Simulation summary

## InGaP2 (100) [zincblende (110)]/SrTiO3 (110)
r²SCAN+rVV10 results
work of separation: 1.19 J/m²
shortest distance across: 2.21 Å
interface dipole: 1.11 eV

## cesium potassium lead chloride Cs2KPb2Cl7 in I4/mmm
r²SCAN + SOC results
valence spin splitting: 0.00 meV
valence spin splitting coefficient α: 0.00 eV Å
conduction spin splitting: 0.00 meV
conduction spin splitting coefficient α: 0.00 eV Å

## platinum selenide Pt5Se4 in P2_1/c
r²SCAN results
rms displacement along one axis at 298 K (Pt): 0.067 Å
rms displacement along one axis at 298 K (Se): 0.071 Å

## Zr5Sn3S in P63/mcm, 119Sn Mössbauer spectrum
r²SCAN results
isomer shift against CaSnO3 or SnO2 (Sn): 1.69 mm/s
quadrupole splitting (Sn): -1.18 mm/s
field gradient Vzz (Sn): 13.2 ×10²¹ V/m²
field gradient's asymmetry (Sn): 0.72

## Cs2TaI2Br4 in I4/mmm
r²SCAN+rVV10 results
electrons per atom (filled shells, Cs 5p): 6.0
band centre from the valence band top (filled shells, Cs 5p): -8.95 eV
electrons per atom (filled shells, Ta 5d): 3.5
electrons per atom (filled shells, I 5p): 5.4
band centre from the valence band top (filled shells, I 5p): -3.01 eV
electrons per atom (filled shells, Br 4p): 5.4

## beryllium manganese bromide Be2MnBr6 in Ibam
r²SCAN+U+rVV10 results
energy above hull: 52 meV/atom
density: 3.67 g/cm³

## Cs4As2O5 in Cm
r²SCAN+rVV10 results
electrons per atom (filled shells, Cs 5p): 5.9
band centre from the valence band top (filled shells, Cs 5p): -7.96 eV
electrons per atom (filled shells, As 4s): 1.2
band centre from the valence band top (filled shells, As 4s): -7.26 eV
electrons per atom (filled shells, As 4p): 1.9
band centre from the valence band top (filled shells, As 4p): -3.58 eV

## inverse Heusler Ti2FeGa in F-43m
r²SCAN results
density of states within about 0.2 eV of the Fermi level: 1.642 states/eV per atom
mean Fermi velocity: 1.526 10⁵ m/s

## Ru2FeSn in Fm-3m
r²SCAN results
largest atomic moment: 3.35 μB
magnetisation: 0.86 T
size of the spin polarisation at Fermi level: 8 %
observed: ordered moment = 3.16 μB (for Fe, 15 K, neutron powder diffraction), saturation moment per atom = 0.825 μB (Heusler, 77 K, in a field of 7 kOe)

## niobium sulfide NbS3 in P2_1/c
r²SCAN + SOC results
valence spin splitting: 0.00 meV
valence spin splitting coefficient α: 0.00 eV Å
conduction spin splitting: 0.00 meV
conduction spin splitting coefficient α: 0.00 eV Å

## lead cobalt plutonium oxide Pb2CoPuO6 in C2/m
r²SCAN+U results
electron mass (along b): 2.7 m_e
electron mass (at 19° from c): 12 m_e
electron mass (at 19° from the normal to the bc plane): 16 m_e

## intermetallic Sr4Zn in I4/m
PET-OMAD-S (machine-learned potential) results
volume: 42 Å³ per atom

## Au5GeSb4 in I4/mmm
r²SCAN results
remark: metallic, and in good metals electrons carry most of the heat
bulk over shear modulus: 4.57
longitudinal sound speed: 3.23 km/s
transverse sound speed: 1.33 km/s
mean sound speed: 1.50 km/s
Debye temperature: 159 K
minimum lattice thermal conductivity: 0.41 W/(m K)

## ZnCd3STe3 in P3m1
HSE06 results
calculated band gap: 0.9 eV

## potassium erbium magnesium chloride KErMgCl6 in P-31c
HSE06 results
remark: 4f levels left out
calculated band gap: 6.9 eV

## InGa2Al2Sb5 in I-4m2
PET-OMAD-S (machine-learned potential) results
volume: 30 Å³ per atom

## intermetallic U4ReOsAl6 in P-3m1, uniaxial strain ∥ [0001]: +1.5%
PBEsol results
lattice constant a: 5.192 Å
lattice constant c: 9.116 Å
density: 11.63 g/cm³
mean distance to the nearest neighbour: 2.757 Å
shortest distance from Os to its first shell of neighbours: 2.716 Å
longest distance from Os to its first shell of neighbours: 3.024 Å

## rubidium lanthanum fluoride RbLaF4 in Pnma
r²SCAN results
gap slope with pressure: 50.9 meV/GPa
calculated gap slope with log volume: -2.95 eV
calculated least direct gap slope with log volume: -3.00 eV
hydrostatic bulk modulus: 58.0 GPa

## K3(SeO4)F in I4/mcm
r²SCAN results
vibrational free energy (50 K): 52 meV/atom
vibrational free energy (100 K): 48 meV/atom
vibrational free energy (200 K): 30 meV/atom
vibrational free energy (298 K): 3 meV/atom
vibrational free energy (600 K): -117 meV/atom
vibrational free energy (1000 K): -333 meV/atom

## intermetallic VMoRu in P4/nmm
r²SCAN results
quadrupole coupling size (Mo): 1.84 MHz
highest NQR line (Mo): 0.552 MHz
field gradient Vzz (Ru): -0.94 ×10²¹ V/m²
field gradient's asymmetry (Ru): 0.00
quadrupole coupling size (Ru): 10.4 MHz
highest NQR line (Ru): 3.12 MHz

## CuInTe2 in I-42d
r²SCAN+D4 results
calculated band gap: 0.5 eV
observed: band gap = 0.95 eV (chalcopyrite, 298 K)

## chromium niobium vanadium oxide Cr2NbVO8 in P2/m, lattice fixed to that of Ti2NbVO8
PBEsol results
density of states within about 0.4 eV of the Fermi level: 0.337 states/eV per atom
spin polarisation near the Fermi level: 95.73 %
largest spin moment on one atom: 2.450 μB

## titanium germanide TiGe5 in C2/m
r²SCAN results
density: 5.54 g/cm³
energy above competing phases: 78 meV/atom
cohesive energy: 4.16 eV/atom
states at Fermi level: 0.20 per eV per atom

## iron arsenide FeAs4 in C2/m
HSE06 results
calculated band gap: 0.7 eV